Simulation summary

r²SCAN gives VReO6 (C2) a volume of 13 Å3/atom.

When NaB3O5 (P21/c) is measured, the volume is 11.12 Å³/atom (diffraction). r²SCAN predicts that NaB3O5 (P1) has a volume of 12 Å3/atom.

In experiments on CsF (Fm-3m) at ambient pressure, the volume is 27.11 Å³/atom (diffraction). GGA-PBEsol gives rock-salt cesium fluoride (#225) (at 2 GPa) a volume of 25 Å3/atom.

r²SCAN gives BH₇NNa (#9) (no spin) a volume of 10 Å3/atom.

GGA-PBE predicts that L12 PtAu3 (Pm-3m) has a volume of 17 Å3/atom.

r²SCAN predicts that As₂Rh₃TeTi₃ (#44) has a volume of 18 Å3/atom.

r²SCAN gives BaIn4 (I4/mmm) a volume of 30 Å3/atom.

r²SCAN predicts that CdLa₂Pd₂ (#127) has a volume of 25 Å3/atom.

GGA-PBEsol predicts that Lu2Se3 (P21/m) has a volume of 24 Å3/atom.

r²SCAN predicts that Mn4Co4N (I4/mmm) has a volume of 11 Å3/atom.

In experiments on SrCl2 (Fm-3m), the volume is 28.30 Å³/atom (diffraction). PET-OMat-S (machine-learned potential) gives cubic strontium chloride a volume of 29 Å3/atom.

GGA-PBEsol gives CdSi2 (P-3m1) a volume of 19 Å3/atom.

In experiments on unstrained MoP (P-6m2), the volume is 14.35 Å³/atom (diffraction). vdW-DF predicts that WC-type molybdenum phosphide (+1.5% biaxial strain in the (10-10) plane) has a volume of 15 Å3/atom.

r²SCANh gives lutetium oxyhydroxide (#62) a volume of 11 Å3/atom.

PET-OMat-S (machine-learned potential) predicts that zinc-blende beryllium telluride (at 6 GPa) has a volume of 21 Å3/atom.

r²SCAN gives MnSbZn (#160) a volume of 20 Å3/atom.

Measurements on AuGa2 (Fm-3m) at ambient pressure find a volume of 18.57 Å³/atom (diffraction). PBE+D3 predicts that fluorite-type AuGa₂ (at 5 GPa) has a volume of 18 Å3/atom.

PET-MAD-S 1.6 (machine-learned potential) predicts that ZrTiN2 (R-3m) has a volume of 11 Å3/atom.

In experiments on SbOF (Pnma), the volume is 16.62 Å³/atom (diffraction). r²SCAN+rVV10 gives L-antimony(III) oxyfluoride a volume of 16 Å3/atom.

PET-OMat-S (machine-learned potential) gives Sc3In2N5 (Immm) a volume of 12 Å3/atom.

r²SCAN+U predicts that Be3Co2O5 (Cc) has a volume of 9 Å3/atom.

r²SCAN predicts that CuGaSr (#187) has a volume of 24 Å3/atom.

PET-OMAD-S (machine-learned potential) predicts that CsCl-type ruthenium monosilicide (-1.5% uniaxial strain along [110]) has a volume of 12 Å3/atom.

r²SCAN+rVV10 gives Ba3Re2O7 (I4/mmm) a volume of 14 Å3/atom.